r²SCAN gives Sc₄MgRu₃ (P4/mmm) a Mg quadrupolar coupling magnitude of 0.300 MHz and a highest Mg NQR frequency of 0.090 MHz.

r²SCAN+rVV10 predicts that Sr₂NiGa (R3m) has a Ga quadrupolar coupling magnitude of 29.5 MHz and a highest Ga NQR frequency of 14.7 MHz.

r²SCAN gives Mg₂Ir₅InB₂ (P4/mbm) an In quadrupolar coupling magnitude of 118 MHz, a highest In NQR frequency of 19.6 MHz, a main component Vzz of the EFG tensor at B of 0.39 ×10²¹ V/m², a B quadrupolar coupling magnitude of 0.385 MHz and a highest B NQR frequency of 0.194 MHz.

r²SCAN gives Ag7In2Ga2 (C2/m) a Ga quadrupolar coupling magnitude of 51.2 MHz and a highest Ga NQR frequency of 25.7 MHz.

r²SCAN predicts that AlB2-type magnesium diboride (P6/mmm) has a B quadrupolar coupling magnitude of 1.65 MHz and a highest B NQR frequency of 0.827 MHz. Experimentally, it has a quadrupole coupling of 1.69 MHz (for B, for ¹¹B, by nuclear magnetic resonance).

r²SCAN predicts that Mg₂Ag₈Al (Immm) has an Al quadrupolar coupling magnitude of 8.21 MHz and a highest Al NQR frequency of 2.40 MHz.

r²SCAN+rVV10 gives Sr2ZnBi2 (Ibam) a Zn quadrupolar coupling magnitude of 3.19 MHz, a highest Zn NQR frequency of 0.953 MHz, a main component Vzz of the EFG tensor at Bi of -34.4 ×10²¹ V/m², a Bi quadrupolar asymmetry parameter ηQ of 0.27, a Bi quadrupolar coupling magnitude of 351 MHz and a highest Bi NQR frequency of 58.1 MHz.

r²SCAN+U predicts that MnCrTeO₆ (C2/c) has a Cr quadrupolar coupling magnitude of 4.28 MHz, a highest Cr NQR frequency of 2.26 MHz, a main component Vzz of the EFG tensor at Te of -11.9 ×10²¹ V/m² and a Te quadrupolar asymmetry parameter ηQ of 0.25.